Computed values

Crystal; Symmetry; System; Functional; Remark; Result; expt.
Cu2Mn3Cr(PO4)6; P1; -; r²SCAN+U; -; "hull distance 48 meV atom⁻¹; volumetric mass density 3.63 g/cc"; -
Mo₃NbSe₄Te₄; P3m1; substitutional Cr impurity at the Mo site (next to 6 Se), 1 in 9; DFT (LDA); doubtful: a missing or small moment may come from starting with too little spin, or none; total spin moment per cell 0.038 Bohr magnetons; -
Cu₂Ge₃Sr₃; Cmcm; -; DFT-r2SCAN; -; "volumetric mass density 5.14 g/cc; energy relative to competing phases 36 meV atom⁻¹; cohesive energy per atom 3.60 eV/atom; DOS at the Fermi level 0.54 per eV per atom"; -
S₃Y₄; C2/m; -; DFT-r2SCAN; -; distance between the nearest yttrium and sulfur atoms 2.71 Å; -
wurtzite CdS; -; native Cd interstitial; DFT-HSE06; further charges may be stable; PL band width W(300 K) for hole capture by the +1 state 0.41 eV; -
AlInNi₂Pt₂Ti₂; P4̄m2; +1% uniaxial strain along [001]; DFT-HSE06; -; calculated E_g 0.00 eV; -
O₃Sb₂; P4̄2₁c; -; DFT-r2SCAN; -; calculated lowest direct band-gap energy E_dir 2.848 eV; O3Sb2 (Pccn): optical gap = 3.32 eV (taking the transition as direct, at an unstated temperature, by diffuse reflectance, on a powder)
Ag₂Al₂Sr; I4/mmm; -; DFT-r2SCAN; -; "real relative permittivity (n² − k²) at 633 nm -15; dielectric loss factor ε″ at 633 nm wavelength 15"; -